DFT results

Q: What does r2SCAN give for Eu3Pd4P4 (Pmmm)?
A: The energy above the ground-state hull is 0.0 meV per atom, the cohesive energy per atom is 4.44 eV/atom, the density of states at the Fermi level is 0.74 per eV per atom, the unenhanced Sommerfeld coefficient γ is 19.2 mJ/(mol K²) and the ρ$_{calc}$ is 8.00 g/cm^3.

Task: estimate the r2SCAN result for CaNi$_3$P$_2$ (calcium nickel phosphide) (C2/m, No. 12).
Answer: energy above the ground-state hull 10 meV per atom, cohesive energy per atom 4.63 eV/atom, density of states at the Fermi level 0.54 per eV per atom, unenhanced Sommerfeld coefficient γ 7.56 mJ/(mol K²) and ρ$_{calc}$ 5.75 g/cm^3

Q: What does r2SCAN give for intermetallic ZrNb$_2$ (P6$_3$/mmc, No. 194)?
A: The energy above the ground-state hull is 26 meV per atom, the cohesive energy per atom is 6.16 eV/atom, the density of states at the Fermi level is 1.36 per eV per atom, the unenhanced Sommerfeld coefficient γ is 9.63 mJ/(mol K²) and the ρ$_{calc}$ is 7.65 g/cm^3.

Task: estimate the r2SCAN result for Y$_2$AsP (P4/mmm, No. 123).
Answer: energy above the ground-state hull 9 meV per atom, cohesive energy per atom 5.46 eV/atom, density of states at the Fermi level 0.07 per eV per atom, unenhanced Sommerfeld coefficient γ 0.68 mJ/(mol K²) and ρ$_{calc}$ 4.94 g/cm^3

Q: What does r2SCAN give for intermetallic MnCu$_{14}$Al (Amm2, No. 38)?
A: The energy above the ground-state hull is 35 meV per atom, the cohesive energy per atom is 3.86 eV/atom, the density of states at the Fermi level is 0.37 per eV per atom, the unenhanced Sommerfeld coefficient γ is 14.1 mJ/(mol K²) and the ρ$_{calc}$ is 8.52 g/cm^3.

Task: estimate the r2SCAN result for Ni3Au2Ga2 (R-3m).
Answer: energy above the ground-state hull 81 meV per atom, cohesive energy per atom 3.97 eV/atom, density of states at the Fermi level 0.54 per eV per atom, unenhanced Sommerfeld coefficient γ 8.89 mJ/(mol K²), ρ$_{calc}$ 12.1 g/cm^3 and ΔE$_f$ with SOC -0.194 eV/atom

Task: estimate the r2SCAN+U result for 2H-silver nickelate (AgNiO2) (P6$_3$/mmc, No. 194).
Answer: energy above the ground-state hull 0.0 meV per atom, density of states at the Fermi level 0.33 per eV per atom, unenhanced Sommerfeld coefficient γ 3.16 mJ/(mol K²) and ρ$_{calc}$ 7.18 g/cm^3

Task: estimate the r2SCAN result for intermetallic ScAu (Pnma, No. 62).
Answer: energy above the ground-state hull 8 meV per atom, cohesive energy per atom 4.58 eV/atom, density of states at the Fermi level 0.89 per eV per atom, unenhanced Sommerfeld coefficient γ 4.20 mJ/(mol K²), ρ$_{calc}$ 10.02 g/cm^3 and ΔE$_f$ with SOC -0.900 eV/atom
Experimentally, ScAu (Pm-3m) has a formation enthalpy of -152 kJ/mol.

Q: What does r2SCAN give for tricopper arsenide (Cu3As) (Pmmn, No. 59)?
A: The energy above the ground-state hull is 61 meV per atom, the cohesive energy per atom is 3.58 eV/atom, the density of states at the Fermi level is 0.19 per eV per atom, the unenhanced Sommerfeld coefficient γ is 1.80 mJ/(mol K²) and the ρ$_{calc}$ is 8.60 g/cm^3.
Measurements on Cu3As (hexagonal) find a density of 8 g/cm³.

Q: What does r2SCAN give for intermetallic Ag$_2$Ga$_3$ (C2/c, No. 15)?
A: The energy above the ground-state hull is 89 meV per atom, the cohesive energy per atom is 2.77 eV/atom, the density of states at the Fermi level is 0.30 per eV per atom, the unenhanced Sommerfeld coefficient γ is 3.55 mJ/(mol K²) and the ρ$_{calc}$ is 7.67 g/cm^3.

Q: What does r2SCAN give for CaRh$_2$GeP (I4mm, No. 107)?
A: The energy above the ground-state hull is 0.0 meV per atom, the cohesive energy per atom is 5.03 eV/atom, the density of states at the Fermi level is 0.49 per eV per atom, the unenhanced Sommerfeld coefficient γ is 5.80 mJ/(mol K²) and the ρ$_{calc}$ is 6.93 g/cm^3.

Task: estimate the r2SCAN result for intermetallic Mg$_2$CoRh$_9$ (P4/mmm, No. 123).
Answer: energy above the ground-state hull 66 meV per atom, cohesive energy per atom 4.88 eV/atom, density of states at the Fermi level 0.91 per eV per atom, unenhanced Sommerfeld coefficient γ 25.8 mJ/(mol K²) and ρ$_{calc}$ 10.32 g/cm^3

Q: What does r2SCAN give for Ca$_2$NiPt$_3$Sb$_4$ (calcium nickel platinum antimonide) (P$\bar{4}$m2, No. 115)?
A: The energy above the ground-state hull is 112 meV per atom, the cohesive energy per atom is 4.30 eV/atom, the density of states at the Fermi level is 0.48 per eV per atom, the unenhanced Sommerfeld coefficient γ is 11.2 mJ/(mol K²), the ρ$_{calc}$ is 9.10 g/cm^3 and the ΔE$_f$ with SOC is -0.677 eV/atom.

Q: What does r2SCAN give for intermetallic CaAcRhZn (Amm2, No. 38)?
A: The energy above the ground-state hull is 0.0 meV per atom, the cohesive energy per atom is 3.63 eV/atom, the density of states at the Fermi level is 0.58 per eV per atom, the unenhanced Sommerfeld coefficient γ is 5.44 mJ/(mol K²), the ρ$_{calc}$ is 6.93 g/cm^3 and the ΔE$_f$ with SOC is -0.508 eV/atom.

Q: What does r2SCAN give for ScRh2Zn (P4/mmm)?
A: The energy above the ground-state hull is 22 meV per atom, the cohesive energy per atom is 4.90 eV/atom, the density of states at the Fermi level is 0.33 per eV per atom, the unenhanced Sommerfeld coefficient γ is 3.12 mJ/(mol K²) and the ρ$_{calc}$ is 8.85 g/cm^3.

Q: What does r2SCAN give for intermetallic Sr2NiRhIn4 (Amm2, orthorhombic)?
A: The energy above the ground-state hull is 27 meV per atom, the cohesive energy per atom is 3.42 eV/atom, the density of states at the Fermi level is 0.47 per eV per atom, the unenhanced Sommerfeld coefficient γ is 8.96 mJ/(mol K²) and the ρ$_{calc}$ is 6.94 g/cm^3.

Q: What does r2SCAN give for Eu3Rh4Al12 (P63/mmc)?
A: The energy above the ground-state hull is 0.0 meV per atom, the cohesive energy per atom is 4.55 eV/atom, the density of states at the Fermi level is 0.52 per eV per atom, the unenhanced Sommerfeld coefficient γ is 23.4 mJ/(mol K²) and the ρ$_{calc}$ is 6.07 g/cm^3.

Q: What does r2SCAN give for Y$_3$AlN (yttrium aluminum nitride) (Pm$\bar{3}$m, No. 221)?
A: The energy above the ground-state hull is 0.0 meV per atom, the cohesive energy per atom is 5.21 eV/atom, the density of states at the Fermi level is 0.40 per eV per atom, the unenhanced Sommerfeld coefficient γ is 4.70 mJ/(mol K²) and the ρ$_{calc}$ is 4.71 g/cm^3.

Q: What does r2SCAN give for ZrPdZn11 (C2/m)?
A: The energy above the ground-state hull is 21 meV per atom, the cohesive energy per atom is 2.23 eV/atom, the density of states at the Fermi level is 0.26 per eV per atom, the unenhanced Sommerfeld coefficient γ is 7.9 mJ/(mol K²) and the ρ$_{calc}$ is 7.96 g/cm^3.

Task: estimate the r2SCAN+rVV10 result for intermetallic KPbBi (Imm2, No. 44).
Answer: energy above the ground-state hull 8 meV per atom, cohesive energy per atom 2.55 eV/atom, density of states at the Fermi level 0.19 per eV per atom, unenhanced Sommerfeld coefficient γ 1.32 mJ/(mol K²), ρ$_{calc}$ 7.08 g/cm^3 and ΔE$_f$ with SOC -0.366 eV/atom

Q: What does r2SCAN give for Nd$_3$Ru$_4$Ge$_{13}$ (neodymium ruthenium germanide) (Pm$\bar{3}$n, No. 223)?
A: The energy above the ground-state hull is 80 meV per atom, the density of states at the Fermi level is 0.39 per eV per atom, the unenhanced Sommerfeld coefficient γ is 18.6 mJ/(mol K²) and the ρ$_{calc}$ is 7.87 g/cm^3.

Task: estimate the r2SCAN result for intermetallic LaPd$_2$Al$_{10}$ (Fmmm, No. 69).
Answer: energy above the ground-state hull 60 meV per atom, cohesive energy per atom 4.13 eV/atom, density of states at the Fermi level 0.36 per eV per atom, unenhanced Sommerfeld coefficient γ 11.0 mJ/(mol K²) and ρ$_{calc}$ 4.63 g/cm^3

Task: estimate the r2SCAN result for Y6PtP2S3 (C2/m).
Answer: energy above the ground-state hull 49 meV per atom, cohesive energy per atom 5.82 eV/atom, density of states at the Fermi level 0.47 per eV per atom, unenhanced Sommerfeld coefficient γ 13.4 mJ/(mol K²), ρ$_{calc}$ 5.48 g/cm^3 and ΔE$_f$ with SOC -1.985 eV/atom

Q: What does r2SCAN give for TaNiP (tantalum nickel phosphide) (Pnma, No. 62)?
A: The energy above the ground-state hull is 0.0 meV per atom, the cohesive energy per atom is 6.14 eV/atom, the density of states at the Fermi level is 0.13 per eV per atom, the unenhanced Sommerfeld coefficient γ is 0.96 mJ/(mol K²), the ρ$_{calc}$ is 11.76 g/cm^3 and the ΔE$_f$ with SOC is -0.808 eV/atom.

Q: What does r2SCAN give for Ca$_2$Tc$_2$CP$_2$ (C2/m, No. 12)?
A: The energy above the ground-state hull is 0.0 meV per atom, the cohesive energy per atom is 5.27 eV/atom, the density of states at the Fermi level is 0.35 per eV per atom, the unenhanced Sommerfeld coefficient γ is 5.88 mJ/(mol K²) and the ρ$_{calc}$ is 4.70 g/cm^3.

Task: estimate the r2SCAN result for intermetallic HfVMn$_2$ (Fm$\bar{3}$m, No. 225).
Answer: energy above the ground-state hull 158 meV per atom, cohesive energy per atom 4.41 eV/atom, density of states at the Fermi level 0.98 per eV per atom, unenhanced Sommerfeld coefficient γ 9.24 mJ/(mol K²), ρ$_{calc}$ 9.02 g/cm^3 and ΔE$_f$ with SOC -0.046 eV/atom

Task: estimate the r2SCAN result for Ca$_2$RhAu$_3$Ge$_4$ (calcium rhodium gold germanide) (P$\bar{4}$m2, No. 115).
Answer: energy above the ground-state hull 93 meV per atom, cohesive energy per atom 4.04 eV/atom, density of states at the Fermi level 0.51 per eV per atom, unenhanced Sommerfeld coefficient γ 12.1 mJ/(mol K²), ρ$_{calc}$ 8.94 g/cm^3 and ΔE$_f$ with SOC -0.521 eV/atom

Task: estimate the r2SCAN result for intermetallic FeNiPt$_2$ (Cmmm, No. 65).
Answer: energy above the ground-state hull 56 meV per atom, cohesive energy per atom 5.42 eV/atom, density of states at the Fermi level 0.78 per eV per atom, unenhanced Sommerfeld coefficient γ 7.36 mJ/(mol K²), ρ$_{calc}$ 15.47 g/cm^3 and ΔE$_f$ with SOC -0.236 eV/atom
In experiments on FeNiPt2 (ferronickelplatinum, P4/mmm), the density is 15.39 g/cm³.

Q: What does r2SCAN give for intermetallic ScZrZnIn (Pmmm, No. 47)?
A: The energy above the ground-state hull is 48 meV per atom, the cohesive energy per atom is 3.79 eV/atom, the density of states at the Fermi level is 0.43 per eV per atom, the unenhanced Sommerfeld coefficient γ is 4.00 mJ/(mol K²) and the ρ$_{calc}$ is 6.45 g/cm^3.

Task: estimate the r2SCAN result for intermetallic SrCoIn$_6$ (P4/mmm, No. 123).
Answer: energy above the ground-state hull 64 meV per atom, cohesive energy per atom 2.81 eV/atom, density of states at the Fermi level 0.38 per eV per atom, unenhanced Sommerfeld coefficient γ 7.20 mJ/(mol K²) and ρ$_{calc}$ 6.93 g/cm^3

Q: What does r2SCAN+rVV10 give for Sn4SiAs6 (Cc)?
A: The energy above the ground-state hull is 99 meV per atom, the cohesive energy per atom is 3.37 eV/atom, the density of states at the Fermi level is 0.06 per eV per atom, the unenhanced Sommerfeld coefficient γ is 1.6 mJ/(mol K²), the ρ$_{calc}$ is 5.44 g/cm^3 and the ΔE$_f$ with SOC is 0.005 eV/atom.

Task: estimate the r2SCAN result for intermetallic Ca$_3$Pt$_7$Al$_2$ (R$\bar{3}$m, No. 166).
Answer: energy above the ground-state hull 5 meV per atom, cohesive energy per atom 5.50 eV/atom, density of states at the Fermi level 0.38 per eV per atom, unenhanced Sommerfeld coefficient γ 10.8 mJ/(mol K²), ρ$_{calc}$ 11.69 g/cm^3 and ΔE$_f$ with SOC -1.043 eV/atom